Calculated properties

Bi2 La4 N2 Se1 [C2/m]; r2SCAN+rVV10; magnitude of the N quadrupole coupling constant: 0.628 MHz; highest N NQR frequency: 0.480 MHz; Vzz(Se): -2.59 ×10²¹ V/m²; asymmetry parameter of the electric field gradient at Se: 0.87
K2CeDySe4 [P2/m]; r2SCAN+rVV10 (remark: 4f levels left out); formation energy relative to the convex hull: 7 meV atom⁻¹; density: 4.86 g/cc; net magnetic moment excluding Dy 4f moments: 1 μB per formula unit
2H-tungsten disulfide, substitutional Li on the W site (Li(W)), site fraction 1/8; SCAN0; maximum site-projected spin moment: 0.106 μB
praseodymium iron arsenide Pr₆Fe₁₃As [I4/mcm]; r2SCAN; net magnetic moment excluding 4f moments: 0.00 μB per formula unit
PrAu₂In₄ intermetallic [Pnma], (100) surface; r2SCAN; electron work function: 4.2 eV
cesium potassium iridium oxide Cs₃K₂IrO₆ [C2/m]; r2SCAN; free-carrier plasma frequency: 0.86 eV; rms Fermi velocity ⟨v_F²⟩^(1/2): 1.02 ×10⁵ m/s; product of resistivity and mean free path: 76.1 ×10⁻¹⁶ Ω m²; min. plasma freq.: 0.26 eV; largest intraband plasma frequency: 1.30 eV; product of bulk resistivity and mean free path (ρ0λ) along the optimal axis: 37.2 ×10⁻¹⁶ Ω m²
potassium gold thallium oxide K₂AuTlO [P2₁/m]; r2SCAN+rVV10; heat of formation: -0.7 eV/atom
W3CrP8 [Cm]; HSE06; calculated bandgap: 0.0 eV
Ba1 O6 Pd1 Se2 [C2/c]; GW (G₀W₀@r2SCAN); calculated minimum direct band gap: 4.26 eV; spectral weight of the quasiparticle peak at the VBM: 0.76; quasiparticle weight at the conduction band minimum: 0.76; calculated band gap with SOC: 3.92 eV; calculated direct band gap with SOC: 4.23 eV; vs experiment: band gap 2.15 eV (powder, diffuse reflectance absorption edge)
scandium gallium nitride ScGaN₂ [P2/m], biaxial ε∥ = +1.2%, (100) plane; PET-OMAD-S (machine-learned potential); average volume per atom: 10 Å3/atom
In3 P2 Sb1 [I4̄m2]; PET-OMAD-S (machine-learned potential); B0: 54 GPa
KNiH₉C₂O₁₀ [P1̄]; r2SCAN+U; per-atom electron population of the occupied C(2p) states: 1.4; DOS-weighted average of E − E_VBM over occupied C 2p states: -6.04 eV; per-atom electron population of the occupied O(2p) states: 4.9; DOS-weighted average of E − E_VBM over occupied O 2p states: -3.88 eV
scandium iron tin germanide ScFe₆Sn₄Ge₂ [P6/mmm]; r2SCAN; total DOS at the Fermi energy calculated with SOC: 0.40 per eV per atom
actinium magnesium cobalt oxide Ac₂MgCoO₆ [Fm3̄m]; r2SCAN+U; modulus of the Co atomic spin moment with SO coupling: 0.98 μB
ScTiFe₂ intermetallic [P4/mmm]; r2SCAN; Sc 3d projected DOS at the Fermi level (states/eV per Sc atom): 0.54; Ti 3d projected DOS at the Fermi level (states/eV per Ti atom): 0.61; Fe 3d projected DOS at the Fermi level (states/eV per Fe atom): 1.06
Pb2ZrTiO6 [Cm], holes; r2SCAN with spin–orbit coupling; S at carrier concentration 1e+18 cm⁻³ and T = 300 K: 450 uV/K; S at carrier concentration 1e+19 cm⁻³ and T = 300 K: 256 uV/K; S at carrier concentration 1e+20 cm⁻³ and T = 300 K: 97 uV/K; S at carrier concentration 1e+21 cm⁻³ and T = 300 K: 61 uV/K